Simulation summary

Within LDA (VWN), Co$_6$PtNi [Pmm2] is found to have a DOS within ~0.2 eV of E$_F$ of 0.982 states/eV per atom, a spin polarization near the Fermi level of -62.85 % and a largest local spin magnetic moment μ$_{spin}$ of 1.726 Bohr magnetons.

Ba$_2$CuGaS$_4$ [P2$_1$/m] was studied in HSE06 hybrid DFT, where its high-frequency dielectric constant equals 5.47, its refractive index equals 2.34, its birefringence equals 0.069, its below-gap reflectance equals 0.161 and its optical polarizability equals 27.8 Å³ per formula unit.

ZrGeSe3S [Cmc21] (at 600 K) was studied in r²SCAN+rVV10, where its wavenumber below which modes carry 50% of the heat in a polycrystal with 100 nm grains equals 57 cm-1 and its wavenumber below which modes carry 90% of the heat in a polycrystal with 100 nm grains equals 118 cm-1.

Within r2SCAN meta-GGA, MgIrGe [Pnma] is found to have a free-carrier plasma energy without interband screening of 4.22 eV, a minimum unscreened plasma energy over polarizations of 3.24 eV, an energy of the lowest-lying plasmon of 19.44 eV, a total solar absorptance of an opaque surface of 50 %, a visible light transmittance of a 10 nm film of 29 % and a spectral extent of optical hyperbolicity of 0.00 eV.

Within r²SCAN with HSE06 band edges, a Se vacancy (VSe) in rhombohedral silver bismuth diselenide (in the growth that favours it most) (remark: further charges may be stable) is found to have a formation energy ΔE$_f$ with the Fermi level at the center of the bandgap of 1.30 eV.

Experiment gives V2O5 (Pmmn) a volume of 12.91 Å³/atom (diffraction). Within BEEF-vdW, alpha-divanadium pentoxide [Pmmn] is found to have a cell volume per atom of 14.4 A^3/atom.

Conduction electrons in antiferroelectric sodium cyanide was studied in r²SCAN + SOC, where its S (600 K, doping 1e+18 cm⁻³) equals -813 μV/K, its S (600 K, doping 1e+19 cm⁻³) equals -614 μV/K, its S (600 K, doping 1e+20 cm⁻³) equals -416 μV/K and its S (600 K, doping 1e+21 cm⁻³) equals -218 μV/K.

Within r²SCAN+rVV10, C$_7$H$_{11}$NO$_8$Sr [P-1] is found to have a cell volume per atom of 9.1 A^3/atom.

Within r²SCAN+rVV10, a-Se$_{0.55}$Te$_{0.38}$Ge$_{0.07}$ (remark: a learned potential made the glass; this method failed its lab check; its conductivities tend to be low) is found to have a thermal conductivity at 100 K from Allen-Feldman theory of 0.124 W/(m K), a thermal conductivity at 150 K from Allen-Feldman theory of 0.129 W/(m K), a thermal conductivity at 200 K from Allen-Feldman theory of 0.130 W/(m K), a thermal conductivity at 250 K from Allen-Feldman theory of 0.131 W/(m K), a thermal conductivity at 400 K from Allen-Feldman theory of 0.132 W/(m K) and a thermal conductivity at 500 K from Allen-Feldman theory of 0.133 W/(m K).

Within EV93, Fe$_2$ZnGaAl$_2$ [Amm2] is found to have a DOS within ~0.4 eV of E$_F$ of 0.742 states/eV per atom.

Within r²SCAN+rVV10, Sc2TiTe4 [C2/m] is found to have a magnetization M of 0.00 Bohr magnetons per atom.

Zr2TiPd3Zn6 [Imm2] was studied in GGA-PBEsol, where its computed band gap equals 0.00 eV.

Within r²SCAN+rVV10, Cs$_2$TlIrI$_6$ [Fm-3m] is found to have an energy above the ground-state hull of 41 meV atom⁻¹, an atomization energy per atom of 2.93 eV atom⁻¹, a crystal density of 5.73 g/cm³ and a DFT+SOC formation energy of -0.875 eV atom⁻¹.

Ti$_2$Si$_2$O$_7$ [C2/m] was studied in TM, where its DOS within ~0.4 eV of E$_F$ equals 0.309 states/eV per atom, its spin polarization near the Fermi level equals 82.62 % and its largest local spin magnetic moment μ$_{spin}$ equals 0.849 Bohr magnetons.

A N interstitial (N$_\text{i}$) in ScGa$_3$N$_4$ [Cm] was studied in r²SCAN with HSE06 band edges, where its zero-phonon line (ZPL) for electron capture at q = +2 equals 2.09 eV and its reorganization energy for electron capture by the q = +2 defect equals 1.28 eV.

Within GGA-PBEsol, the (100) surface of TaNbC2 [P4/nmm] (4.7 Å film) is found to have a surface energy γ of 3.64 J m-2.